DFT results

monoclinic lithium lutetium tungsten oxide (LiLuW2O8) (P2/c, monoclinic) by DD-r2SCANH with spin-orbit coupling -> DD-r2SCANH minimum direct gap minus fundamental gap 0.10 eV
triclinic NaI3Br3 (P1, triclinic) by r2SCAN+rVV10 -> cell volume per atom 35.0 A^3/atom
trigonal scandium titanium nitride (ScTiN) (P3m1, trigonal) by DFT-r2SCAN -> largest local moment 0.10 Bohr magnetons, magnetisation μ0M 0.09 T, absolute value of the spin polarization at EF 54 %
monoclinic Li4Ba3Si2N6 (C2/m, monoclinic) by DFT-r2SCAN -> calculated electronic band gap 2.02 eV
MoPt2-type VPt2 by DFT-r2SCAN -> bulk modulus (K) 271 GPa, modulus of rigidity 122 GPa, E-modulus 318 GPa
cubic zirconium tungsten nitride (ZrW3N4) (Pm-3m, cubic), in the unit cell of ZrTi3N4 by PW91 (remark: doubtful) -> density of states within about 0.2 eV of the Fermi energy 0.548 states/eV per atom
fluorite-type strontium fluoride by r2SCAN+rVV10 -> calculated electronic band gap 7.48 eV
orthorhombic rubidium gallium phosphide (Rb3GaP2) (Immm, orthorhombic) by DFT-r2SCAN -> crystallographic density Dx 3.01 g/cm3, cohesive energy of the solid 2.51 eV per atom
Tl2CdSiTe4 (I-42m) by r2SCAN+rVV10 -> cell volume per atom 31.5 A^3/atom
cubic perovskite AgNiF3 by HSE06+D3 -> calculated minimum direct band gap 3.70 eV, crystallographic density Dx 6.04 g/cm3
tetragonal ruthenium iridium silicide (RuIrSi4) (P4/mmm, tetragonal), under biaxial strain of +2% in the (110) plane by DFT-PBE -> density of states within about 0.2 eV of the Fermi energy 0.560 states/eV per atom, E_strained − E_unstrained 3.775 meV/atom, average in-plane stress (σxx + σyy)/2 (tensile > 0) 2.292 GPa
Cs2O2 (Immm) by r2SCAN, of the electrons alone, at long wavelengths -> refr. index 1.723, birefringence 0.021
trigonal lithium chromium tin selenide (LiCrSn2Se6) (P-31m, trigonal) by r2SCAN+rVV10 -> magnetization M 0.00 μB/atom
triclinic lithium cobalt fluoride (Li2CoF4) (P-1, triclinic) by DFT-r2SCAN -> E_form -2.74 eV per atom
LuCuSe2 (P21/c), start: HSE06 by G0W0 from HSE06 -> lowest direct QP gap from one-shot GW starting from HSE06 2.04 eV, G0W0 offset of the lowest direct gap above the band gap (HSE06 starting point) 0.00 eV
orthorhombic intermetallic SrPtAl (Pnma, orthorhombic) by r2SCAN, for the best-conducting or the mean polarisation (remark: above a zero of ε1 at 7.08 eV that is too damped to count) -> lowest plasmon energy for the most conductive or the average polarisation 12.39 eV
LiIn (Pm-3m), on the lattice of LiAg by DFT-PBE -> density of states within about 0.2 eV of the Fermi energy 0.235 states/eV per atom, ⟨vF⟩ 13.18 10⁵ m/s, isotropically averaged Drude plasma energy 8.351 eV, directionally averaged resistivity–mean free path product 9.691 10⁻¹⁶ Ω m²
orthorhombic sodium dysprosium titanium oxide (NaDyTi2O6) (Pmn21, orthorhombic) by r2SCAN, for one domain at 0 K -> absolute value of the piezoelectric charge constant d33 along the c axis 7.1 pC/N
monoclinic Ca2WPN5 (Cc, monoclinic) by G0W0 with the Bethe-Salpeter equation (from r2SCAN) -> energy of the lowest-lying direct excitonic state at the G₀W₀+BSE level 3.34 eV, calculated excitonic binding energy entering the optical bandgap 0.64 eV
rock salt rubidium chloride by PET-OMAD-S (machine-learned potential) -> VRH shear modulus G 8.41 GPa, Hill-averaged Young's modulus 21.54 GPa, C11 37.84 GPa, C12 5.57 GPa, C44 5.27 GPa, VRH Poisson's ratio 0.280 [experiment: shear modulus = 7.63 GPa (rock salt, 295 K, Hill average from single-crystal stiffnesses, ultrasonic pulse), Young's modulus = 19.73 GPa (NaCl structure, polycrystal, 298 K, Voigt-Reuss-Hill average of single-crystal constants, from single-crystal elastic constants), C11 = 36.1 GPa (single crystal, 300 K), C12 = 6.1 GPa (rock salt, single crystal), C44 = 4.78 GPa (300 K), Poisson's ratio = 0.297 (isotropic average of measured elastic constants)]
Ca2ZnGa2Si (P-6m2) by DFT-PBEsol -> electron-phonon-coupling-weighted log-average phonon energy 11.7 meV, electron–phonon coupling constant times mean square phonon energy 89 meV²
tetragonal strontium lutetium arsenide (Sr2Lu5As5) (I4/mmm, tetragonal) by r2SCAN+rVV10 -> magnetization M 0.05 μB/atom
antifluorite lithium oxide, under biaxial strain of +2.4% in the (111) plane by PBE+D3 -> calculated electronic band gap 4.97 eV [experiment: unstrained Li2O (Fm-3m): band gap = 8.0 eV]
TaAs2 (C2/m) by DFT-PBEsol -> bulk modulus B0 147 GPa
orthorhombic NaO2 (sodium superoxide) (Pnnm, orthorhombic) by DFT-HSE06 -> magnetization M 0.00 μB/atom
trigonal GeAsS (P3m1, trigonal) by r2SCAN+D4 -> crystallographic density Dx 4.44 g/cm3, Fermi-level density of states 0.066 per eV per atom
cubic intermetallic DyRhBi (F-43m, cubic) by linear response in PBEsol -> λep 0.55
cubic LaB3C3 (Pm-3n, cubic), treated as non-magnetic by DFT-PBE -> modulus of rigidity 210 GPa, E-modulus 491 GPa
cubic NiSi2 (nickel disilicide) (Fm-3m, cubic), at 15 GPa by DFT-PBEsol -> electron-phonon coupling constant λ 0.259, electronic MFP λe (T = 300 K) 14.71 nm
cubic thallium arsenide (TlAs) (F-43m, cubic) by DFT-r2SCAN -> E_form 0.06 eV per atom
AlSb (F-43m) by DFT-PBEsol -> VRH shear modulus G 29.18 GPa, Hill-averaged Young's modulus 74.14 GPa, C11 80.79 GPa, C12 40.39 GPa, C44 37.33 GPa [experiment: shear modulus = 32.5 GPa (isotropic average), Young's modulus = 79.4 GPa (zincblende, isotropic polycrystal average), C11 = 89.39 GPa (sphalerite, 300 K, ultrasonic wave propagation), C12 = 44.27 GPa (single crystal, 300 K), C44 = 41 GPa]
kotulskite (PdTe) (P63/mmc), at 2 GPa by PET-OMAD-S (machine-learned potential) -> frequency of the lowest Γ-point optical mode (negative values denote imaginary frequencies) 88.63 cm^-1